Crystal	Symmetry	System	Functional	Remark	Result	experiment
ferroelectric orthorhombic HfO2	-	complex of a Hf vacancy defect and an O vacancy defect	HSE	the host may rearrange around v_Hf–v_O(+1); the host may rearrange around v_Hf–v_O(0)	(+1/0) level relative to the valence band maximum 1.44 eV; (+1/0) level's depth below the conduction band minimum 4.65 eV	-
Cu4Ga3	#148	-	r²SCAN	-	first-neighbor distance r(Cu–Ga) 2.48 Å; minimum Cu–Cu interatomic distance 2.58 Å	-
ThNi2Ge2	#139	-	r²SCAN	-	first-neighbor distance r(Ni–Ge) 2.37 Å; first-neighbor distance r(Th–Ni) 3.19 Å	-
Sr8Ga2O	#12	-	r²SCAN+rVV10	-	Ga 4s orbital occupancy per atom 1.4; barycentre of the filled part of the Ga 4s band referenced to the Fermi energy -5.90 eV; Ga 4p orbital occupancy per atom 3.0; barycentre of the filled part of the Ga 4p band referenced to the Fermi energy -1.53 eV; O 2p orbital occupancy per atom 5.4; barycentre of the filled part of the O 2p band referenced to the Fermi energy -4.15 eV	-
AuScTe2	#14	-	r²SCAN+rVV10 shifted to the HSE06 gap	-	index of refraction at 23° to the a-axis for a wavelength of 589 nm 3.90; n(589 nm) at 51° from c 4.40; real part of the refractive index for E ∥ b at 589 nm 4.98	-
Dy(IO3)3	P21/c	Mg on Dy's site, in equilibrium with the phases into which the crystal would decompose	r²SCAN with HSE06 band edges	further charges may be stable	E_f(q = 0, EF = E_VBM) 2.22 eV; E_f(q = -1, EF = E_VBM) 3.50 eV	-
Mg4AuCu	I422	-	r²SCAN+SOC	-	mean density of states in a window of roughly ±0.2 eV centred on EF 0.330 states/eV per atom	-
Hf7TiO16	#1	interstitial Ti	r²SCAN with HSE06 band edges	further charges may be stable	no-phonon line energy for hole trapping by the defect in charge state +3 2.82 eV; lattice relaxation energy for hole capture by the +3 charge state 1.01 eV; average phonon energy for hole capture in charge state +3 66 meV; HR factor S, lower limit (h⁺ capture, charge state +3) 15.3; classical activation energy for non-radiative capture of a hole by the defect with charge +3 0.81 eV; peak photon energy emitted if hole capture by the +3 charge state is radiative 1.81 eV	-
K2Hg3Ge2S8	#5	-	r²SCAN and r²SCAN+rVV10	-	optical dielectric constant 5.09; phonon contribution to the static permittivity 4.63; index of refraction (n) 2.26; birefringence δ 0.283; reflectivity below the band gap 0.149; αe 52.9 Å³ per formula unit	-
Pb2VCl6	R-3	-	HSE	-	maximum absolute local magnetic moment on V (atomic-sphere integration) 2.46 μ_B	-
Y2MnN3	#71	-	r²SCAN	-	electron effective mass along a 0.66 m₀; electron effective mass along [001] 0.73 m₀; electron effective mass along [010] 1.6 m₀	-
ZnRh3	#187	-	rSCAN	-	mean density of states in a window of roughly ±0.2 eV centred on EF 1.154 states/eV per atom; average Fermi velocity 3.382 10⁵ m/s	-
YTaO4	#119	-	LDA	doubtful	electron effective mass 0.47 m₀	-
CuInTe2	I-42d	-1.5% uniaxial strain along [001]	MS-PBEl	-	computed band gap 0.20 eV	unstrained CuInTe2 (I-42d): band gap = 1.06 eV
CsLi2Cl3	#60	electrons as charge carriers	r²SCAN + spin-orbit coupling	-	maximum PF/τ at 300 K 2.7 ×10¹⁰ W/(m K² s); maximum PF/τ at 600 K 7.5 ×10¹⁰ W/(m K² s); maximum PF/τ at 900 K 14 ×10¹⁰ W/(m K² s)	-
YTiF7	#14	-	r²SCAN	-	Vzz(Y) -4.99 ×10²¹ V/m²; electric field gradient asymmetry η at the yttrium nucleus 0.34; Vzz(Ti) -0.84 ×10²¹ V/m²; electric field gradient asymmetry η at the titanium nucleus 0.22; magnitude of the Ti quadrupole coupling constant 5.02 MHz; position of the highest-frequency peak in the titanium NQR spectrum 1.07 MHz	-
a-In0.1429Ga0.1429Zn0.1429O0.5714	-	substitutional Si impurity at the O site, ⟨…⟩ over sites	HSE	this method failed its lab check; a learned potential made the glass; only 2 of 6 sites gave a value	(+1/0) level relative to the valence band maximum 2.74 eV	-
Cs2WF6	P-3m1	-	r²SCAN+U	-	W magnetic moment 0.95 μ_B; F magnetic moment 0.03 μ_B	-
TiWCrC3	#156	constrained to the TiWTaC3 lattice	GGA-PBEsol	without LO-TO splitting	highest optical phonon frequency at Γ 626 1/cm	-
TaNb2Te4S2	#156	-	r²SCAN+rVV10	-	mean net atomic charge of Ta from Bader analysis 1.90 e; mean net atomic charge of Nb from Bader analysis 1.15 e; mean net atomic charge of Te from Bader analysis -0.55 e; mean net atomic charge of S from Bader analysis -0.99 e	-
TaS2	R-3m	-2.4% uniaxial strain along [1-100]	LDA	-	mean density of states in a window of roughly ±0.2 eV centred on EF 0.455 states/eV per atom; average Fermi velocity 5.666 10⁵ m/s; E_strain 6.152 meV atom⁻¹; applied uniaxial stress (σ > 0 for tension) -4.384 GPa	-
Sr2ZnSbAs	#36	-	r²SCAN+rVV10 and r²SCAN	-	electron Fröhlich parameter αe 1.02; electron polaron binding energy 21 meV; electron effective mass including polaronic renormalisation 0.68 m₀; hole Fröhlich coupling constant 0.703; polaron binding energy for holes 14 meV; m* (hole polaron) 0.25 m₀	-
BiI3	#162	substitutional La impurity at the Bi site, chemical potential limit: equilibrium with host decomposition phases	r²SCAN+rVV10 with HSE06 band edges	further charges may be stable	E_f(q = 0, EF = E_VBM) 0.32 eV; E_f(q = -1, EF = E_VBM) 3.14 eV; E_f(q = -2, EF = E_VBM) 5.87 eV	-
epsilon-Fe3Ge	-	(10-10)-oriented surface	r²SCAN	-	surface formation energy 1.47 J/m²	-